1. YScInN3 (I4mm), -0.8% biaxial strain in the (001) plane: PET-OMat-S (machine-learned potential) volume 13.1 Å^3/atom
2. bridgmanite (MgSiO3) (Pnma): r2SCAN0+SOC volume 8.0 Å^3/atom; vs expt.: volume = 8.12 Å³/atom (diffraction)
3. CaMgB4 (P6/mmm): r2SCAN volume 10.8 Å^3/atom
4. Cu2MgSiSe3.583S0.417 (Pmn21), configurationally random alloy: r2SCAN volume 21.6 Å^3/atom
5. TaNb2W4Cu (R-3m): GAM volume 16.3 Å^3/atom
6. Ni2RhIn3 (Cmmm): r2SCAN volume 18.0 Å^3/atom
7. Y4Al5Zn (Amm2), +0.5% uniaxial strain along [100]: MACE-MPA-0 (machine-learned potential) volume 22.1 Å^3/atom
8. NaFe2IO6 (R3): HSE06 volume 12.1 Å^3/atom
9. ordered KBr0.75Cl0.25 (Imm2): PBEsol volume 42.1 Å^3/atom
10. Ba2SeSI2 (C2): BLYP+D3 volume 38.3 Å^3/atom
11. Pb4As2ClBr (P2/m): r2SCAN volume 30.2 Å^3/atom
12. RhCoHgGa (F-43m): MACE-MPA-0 (machine-learned potential) volume 15.1 Å^3/atom
13. Fe2NiPd (C2/m): HSE06 volume 13.0 Å^3/atom
14. ordered Hf0.5Ti0.5Zn3 (P4/mmm): r2SCAN volume 15.3 Å^3/atom
15. Ti2SnO6 (P-31m), no spin: r2SCAN volume 10.8 Å^3/atom
16. WCl4 (C2/m): optB88-vdW volume 23.3 Å^3/atom